Simulation summary

PBEsol+DMFT at 600 K with a fixed double counting, paramagnetic gives V3AuN (space group Pm-3m) (double counting: fixed, kelvin: 600) a paramagnet's gap by DMFT of 0.0 eV, a mass enhancement by DMFT of 1.6, an electronic heat capacity coefficient γ by DMFT, per formula unit of 27.8 mJ/(mol K²), a paramagnet's largest lasting local moment along one axis by DMFT of 0.6 μB and a largest instantaneous local moment along one axis by DMFT of 1.97 μB. PBEsol+DMFT at 600 K, paramagnetic predicts that tetragonal potassium tetrafluoromanganate(II) (space group I4/mmm, No. 139) (double counting: following, kelvin: 600) has a paramagnet's gap by DMFT of 6.2 eV, a paramagnet's largest lasting local moment along one axis by DMFT of 4.9 μB and a largest instantaneous local moment along one axis by DMFT of 4.92 μB. PBEsol+DMFT at 600 K, paramagnetic gives trigonal TiVF6 (space group P312, No. 149) (double counting: following, kelvin: 600) a paramagnet's gap by DMFT of 4.5 eV, a paramagnet's largest lasting local moment along one axis by DMFT of 3.0 μB and a largest instantaneous local moment along one axis by DMFT of 3.01 μB. PBEsol+DMFT at 600 K, paramagnetic predicts that monoclinic K8Ni2Mo3O16 (space group C2, No. 5) (double counting: following, kelvin: 600) has a paramagnet's gap by DMFT of 1.4 eV, a paramagnet's largest lasting local moment along one axis by DMFT of 1.1 μB and a largest instantaneous local moment along one axis by DMFT of 1.34 μB. PBEsol+DMFT at 600 K, paramagnetic gives monoclinic iron dioxide (space group P2/c, No. 13) (double counting: following, kelvin: 600) a paramagnet's gap by DMFT of 0.8 eV, a paramagnet's largest lasting local moment along one axis by DMFT of 4.5 μB and a largest instantaneous local moment along one axis by DMFT of 4.56 μB. PBEsol+DMFT at 600 K, paramagnetic predicts that O1-cobalt dioxide (space group P-3m1, No. 164) (double counting: following, kelvin: 600) has a paramagnet's gap by DMFT of 0.0 eV, a mass enhancement by DMFT of 1.8, an electronic heat capacity coefficient γ by DMFT, per formula unit of 16.3 mJ/(mol K²), a paramagnet's largest lasting local moment along one axis by DMFT of 0.6 μB and a largest instantaneous local moment along one axis by DMFT of 1.56 μB. PBEsol+DMFT at 600 K with U = 8.3 eV and no U on the anions, paramagnetic gives monoclinic CoSbOF5 (space group P2/c, No. 13) (u: 8.3, double counting: following, kelvin: 600) a paramagnet's gap by DMFT of 1.7 eV, a paramagnet's largest lasting local moment along one axis by DMFT of 2.9 μB and a largest instantaneous local moment along one axis by DMFT of 2.89 μB. PBEsol+DMFT at 600 K with a fixed double counting, paramagnetic gives tetragonal Rh2CoSn (space group I4/mmm, No. 139) (double counting: fixed, kelvin: 600) a paramagnet's gap by DMFT of 0.0 eV, a paramagnet's largest lasting local moment along one axis by DMFT of 1.9 μB and a largest instantaneous local moment along one axis by DMFT of 2.03 μB. PBEsol+DMFT at 600 K with a fixed double counting, paramagnetic gives Mg3Co4Ge4 (space group Immm) (double counting: fixed, kelvin: 600) a paramagnet's gap by DMFT of 0.0 eV, a mass enhancement by DMFT of 1.5, an electronic heat capacity coefficient γ by DMFT, per formula unit of 30.5 mJ/(mol K²), a paramagnet's largest lasting local moment along one axis by DMFT of 0.3 μB and a largest instantaneous local moment along one axis by DMFT of 1.42 μB. PBEsol+DMFT at 600 K, paramagnetic gives tetragonal Sr2TiVO6 (space group P4/mmm, No. 123) (double counting: following, kelvin: 600) a paramagnet's gap by DMFT of 0.0 eV, a mass enhancement by DMFT of 1.9, an electronic heat capacity coefficient γ by DMFT, per formula unit of 19.6 mJ/(mol K²), a paramagnet's largest lasting local moment along one axis by DMFT of 0.6 μB and a largest instantaneous local moment along one axis by DMFT of 1.58 μB. PBEsol+DMFT at 600 K with U = 8 eV, paramagnetic gives K2NiF4-type Sr2CrO4 (u: 8.0, double counting: following, kelvin: 600) a paramagnet's gap by DMFT of 0.0 eV, a mass enhancement by DMFT of 4.7, an electronic heat capacity coefficient γ by DMFT, per formula unit of 87.2 mJ/(mol K²), a paramagnet's largest lasting local moment along one axis by DMFT of 1.9 μB and a largest instantaneous local moment along one axis by DMFT of 2.32 μB. As measured, Sr2CrO4 (I4/mmm) has a band gap of 0.3 eV (film, in-plane optical conductivity). PBEsol+DMFT at 600 K with a fixed double counting, paramagnetic predicts that tetragonal Ti4CrSi3 (space group I4/mcm, No. 140) (double counting: fixed, kelvin: 600) has a paramagnet's gap by DMFT of 0.0 eV, a mass enhancement by DMFT of 1.2, an electronic heat capacity coefficient γ by DMFT, per formula unit of 14.2 mJ/(mol K²), a paramagnet's largest lasting local moment along one axis by DMFT of 0.3 μB and a largest instantaneous local moment along one axis by DMFT of 2.04 μB. PBEsol+DMFT at 600 K with a fixed double counting, paramagnetic gives YMnSi (space group P4/nmm) (double counting: fixed, kelvin: 600) a paramagnet's gap by DMFT of 0.0 eV, a paramagnet's largest lasting local moment along one axis by DMFT of 3.1 μB and a largest instantaneous local moment along one axis by DMFT of 3.33 μB. PBEsol+DMFT at 600 K, paramagnetic gives rhombohedral NiMnS2 (space group R-3m, No. 166) (double counting: following, kelvin: 600) a paramagnet's gap by DMFT of 2.3 eV, a paramagnet's largest lasting local moment along one axis by DMFT of 4.7 μB and a largest instantaneous local moment along one axis by DMFT of 4.75 μB. PBEsol+DMFT at 600 K with a fixed double counting, paramagnetic gives tetragonal FeBe3 (space group P-4m2, No. 115) (double counting: fixed, kelvin: 600) a paramagnet's gap by DMFT of 0.0 eV, a mass enhancement by DMFT of 2.0, an electronic heat capacity coefficient γ by DMFT, per formula unit of 15.5 mJ/(mol K²), a paramagnet's largest lasting local moment along one axis by DMFT of 0.8 μB and a largest instantaneous local moment along one axis by DMFT of 1.85 μB. PBEsol+DMFT at 600 K with a fixed double counting, paramagnetic gives orthorhombic Co2GaAl4 (space group Cmcm, No. 63) (double counting: fixed, kelvin: 600) a paramagnet's gap by DMFT of 0.0 eV, a mass enhancement by DMFT of 1.2, an electronic heat capacity coefficient γ by DMFT, per formula unit of 2.3 mJ/(mol K²), a paramagnet's largest lasting local moment along one axis by DMFT of 0.0 μB and a largest instantaneous local moment along one axis by DMFT of 1.34 μB. PBEsol+DMFT at 600 K with U = 6.8 eV and no U on the anions, paramagnetic gives rhombohedral manganese(III) oxide (space group R-3, No. 148) (u: 6.8, double counting: following, kelvin: 600) a paramagnet's gap by DMFT of 1.8 eV, a paramagnet's largest lasting local moment along one axis by DMFT of 4.7 μB and a largest instantaneous local moment along one axis by DMFT of 4.75 μB. Measurements on Mn2O3 (ζ, perovskite, P-1) find a band gap of 0.45 eV (direct). PBEsol+DMFT at 600 K, paramagnetic predicts that orthorhombic Na2FeN2 (space group Ibam, No. 72) (double counting: following, kelvin: 600) has a paramagnet's gap by DMFT of 0.0 eV, a mass enhancement by DMFT of 2.4, an electronic heat capacity coefficient γ by DMFT, per formula unit of 19.6 mJ/(mol K²), a paramagnet's largest lasting local moment along one axis by DMFT of 1.2 μB and a largest instantaneous local moment along one axis by DMFT of 2.15 μB. PBEsol+DMFT at 600 K, paramagnetic gives rhombohedral Li2YRh3O8 (space group R-3m, No. 166) (double counting: following, kelvin: 600) a paramagnet's gap by DMFT of 0.0 eV, a mass enhancement by DMFT of 1.4, an electronic heat capacity coefficient γ by DMFT, per formula unit of 22.9 mJ/(mol K²), a paramagnet's largest lasting local moment along one axis by DMFT of 0.3 μB and a largest instantaneous local moment along one axis by DMFT of 1.27 μB. PBEsol+DMFT at 600 K with a fixed double counting, paramagnetic predicts that tetragonal Ti3SnH2 (space group P42/mmc, No. 131) (double counting: fixed, kelvin: 600) has a paramagnet's gap by DMFT of 0.0 eV, a mass enhancement by DMFT of 1.4, an electronic heat capacity coefficient γ by DMFT, per formula unit of 18.8 mJ/(mol K²), a paramagnet's largest lasting local moment along one axis by DMFT of 0.3 μB and a largest instantaneous local moment along one axis by DMFT of 1.67 μB. PBEsol+DMFT at 600 K, paramagnetic gives monoclinic KLaBiFeO6 (space group C2/c, No. 15) (double counting: following, kelvin: 600) a paramagnet's gap by DMFT of 0.8 eV, a paramagnet's largest lasting local moment along one axis by DMFT of 4.6 μB and a largest instantaneous local moment along one axis by DMFT of 4.63 μB. PBEsol+DMFT at 600 K with a fixed double counting, paramagnetic predicts that tetragonal vanadium dihydride (space group I4/mmm, No. 139) (double counting: fixed, kelvin: 600) has a paramagnet's gap by DMFT of 0.0 eV, a mass enhancement by DMFT of 1.6, an electronic heat capacity coefficient γ by DMFT, per formula unit of 6.2 mJ/(mol K²), a paramagnet's largest lasting local moment along one axis by DMFT of 0.5 μB and a largest instantaneous local moment along one axis by DMFT of 1.98 μB. PBEsol+DMFT at 600 K with a fixed double counting, paramagnetic predicts that tetragonal ThMnCuGe2 (space group P42/mmc, No. 131) (double counting: fixed, kelvin: 600) has a paramagnet's gap by DMFT of 0.0 eV, a paramagnet's largest lasting local moment along one axis by DMFT of 3.0 μB and a largest instantaneous local moment along one axis by DMFT of 3.26 μB. PBEsol+DMFT at 600 K with a fixed double counting, paramagnetic predicts that cubic NaCo3Ru4O12 (space group Im-3, No. 204) (double counting: fixed, kelvin: 600) has a paramagnet's gap by DMFT of 0.0 eV, a paramagnet's largest lasting local moment along one axis by DMFT of 2.3 μB and a largest instantaneous local moment along one axis by DMFT of 2.43 μB.